monolayer MoTe2 on VN(100); r2SCAN+rVV10; rigid work of separation 0.528 J/m²; equilibrium interlayer distance d$_{eq}$ 3.23 angstrom; WF of the contact 3.79 eV; shift of the vacuum level caused by the 2D overlayer 0.259 eV
YFe2Si2 (I4/mmm), (103) surface; r2SCAN meta-GGA; E$_{vac}$ − E$_{F}$ 3.90 eV
Sn(Se$_{1-x}$Te$_{x}$)$_{2}$ (x = 0.2595) (P-3m1), random substitutional alloy; HSE06 hybrid DFT; computed band-gap energy 0.73 eV
ZrTe$_{2}$ (R-3m), +1% equibiaxial strain in (0001); HSE06+D3(BJ); mean density of states in a window of roughly ±0.2 eV centred on E$_{F}$ 0.185 states/eV per atom; average v$_{F}$ 5.511 10⁵ m/s; E(ε) − E(0) 1.477 meV/atom; average in-plane stress (tensile positive) 0.920 GPa
amorphous Ge-As-Te (31 at.% As and 31 at.% Te, balance Ge); r2SCAN+rVV10 (remark: a learned potential made the glass); harmonic specific heat at 100 K 0.199 kJ/(kg K); harmonic specific heat at 150 K 0.234 kJ/(kg K); harmonic specific heat at 200 K 0.251 kJ/(kg K); harmonic specific heat at 250 K 0.259 kJ/(kg K); harmonic specific heat at 300 K 0.264 kJ/(kg K); harmonic specific heat at 400 K 0.269 kJ/(kg K)
URuS$_{3}$ (Pnma); r2SCAN shifted to the HSE06 gap; n$_{a}$(589 nm) 4.98; real part of the refractive index for E ∥ b at 589 nm 4.50; index of refraction along c at a wavelength of 589 nm 3.58
ordered Sn$_{0.625}$Ge$_{0.375}$Br$_{2}$ (Cm); r2SCAN+rVV10; formation energy relative to the convex hull 46 meV/atom; E$_{coh}$ 2.90 eV per atom; ρ$_{calc}$ 4.30 g cm⁻³; ΔH$_{f}$ (incl. SOC) -0.677 eV per atom
Nd$_{2}$Zn$_{6}$Ge$_{3}$(11-21) surface (P-62m); r2SCAN meta-GGA; surface energy σ 1.00 J/m²
Ba$_{2}$Cu$_{5}$F$_{14}$ (C2/c); r2SCAN meta-GGA; G 14.9 GPa; E 41.3 GPa; Poisson's ratio (μ) 0.39; ρ$_{calc}$ 5.14 g cm⁻³; bulk modulus (K) 59.6 GPa; universal anisotropy index A^U 6.0
Sr2NiPd3Ga4 (P-4m2); r2SCAN meta-GGA; n(Ga 4p) per atom summed over filled states 2.3; occupied Ga 4p band center relative to the Fermi level -2.66 eV
rutile GeO2 (P42/mnm), temperature: 300, grain: 20; r2SCAN meta-GGA; phonon thermal conductivity along the c axis at 300 K from r2SCAN Boltzmann transport calculations 62.24 W/m-K; vs observed: GeO2 (P42/mnm): thermal conductivity 52.9 W/(m K) (film, 1100 nm, along c, 300 K, time-domain thermoreflectance)
Sr$_{2}$CaO$_{3}$ (P-3m1); SevenNet-l3i5+D3(BJ) (machine-learned potential); cell volume per atom 16.0 A^3/atom
InAs$_{1-x}$P$_{x}$ (x = 0.5625)/In$_{0.75}$Al$_{0.25}$As$_{0.25}$P$_{0.75}$ heterostructure grown on InP(001); HSE06+SOC; CBM of the second layer relative to the first layer 0.411 eV; VBM of the first layer relative to the second layer 0.246 eV; computed bandgap of the first layer 0.896 eV; computed bandgap of the second layer 1.55 eV
Al8Cu4Ho (I4/mmm); r2SCAN meta-GGA; G 74 GPa; E 183 GPa
CsTlTcCl$_{6}$ (P-31c); r2SCAN+rVV10; Tc-projected spin moment magnitude from a calculation with spin-orbit coupling 2.04 Bohr magnetons
TeO$_{3}$ (C2/m), atomically thin sheet, layer number N = 1; HSE06+D3; energy of cleavage 0.21 J/m²